Calculated properties

Li₃PS₄ in P6₃mc was studied in r²SCAN+rVV10, where its mass density equals 1.92 g/cm3, its energy above the lowest-energy combination of other phases equals 26 meV/atom and its E_coh equals 3.64 eV/atom.

Sc₂InAlN₄ in R3̄m was studied in PBEsol, where its calculated minimum vertical band gap equals 2.025 eV.

SrRe₂O₈ in P4/nnc was studied in r2SCAN, where its ion-clamped dielectric constant equals 2.46, its lowest optical phonon frequency at Γ equals 52 cm⁻¹ and its highest phonon frequency at Γ with the non-analytical term correction equals 1022 cm⁻¹.

Within r²SCAN+D4, PtHf₂N₂I₄ in C2/m is found to have a total magnetic moment per atom of 0.00 μB per atom.

Within r²SCAN, with polar phonons by Feynman's polaron, ZnAl2Se4 in I-4 is found to have a m_p* (large electron polaron) of 0.238 m_0.

Within r2SCAN, MgCoGe in Pnma is found to have a total magnetic moment per atom of 0.00 μB per atom.

wurtzite BN (under 2.5 GPa pressure) was studied in MACE-MPA-0 (machine-learned potential), where its V/N equals 5.8 Å³/atom. Measurements on BN (F-43m) at ambient pressure find a volume of 5.91 Å³/atom (diffraction).

Within HSE06, NaBaAs in P6̄2m is found to have a calculated smallest valence-to-conduction band separation at the same k-point of 1.39 eV.

Within r²SCAN+D3(BJ), a sheet of WSeS in C2/m (2-layer) is found to have a cleavage energy of 0.46 J m-2.

Within PBE, rutile SnO2 in P42/mnm (+1.5% biaxial strain in the (001) plane) is found to have a direction-averaged hole mass m_h (harmonic mean) of 1.488 m_0, an E(ε) − E(0) of 4.347 meV/atom and a ⟨σ_∥⟩ (tension positive) of 3.837 GPa.

Within r2SCAN, CuAsO₄ in P4₂/m is found to have a formation enthalpy of -0.91 eV/atom.

NaAlSeS in Ima2 was studied in r²SCAN+rVV10, where its ε_s equals 13.1.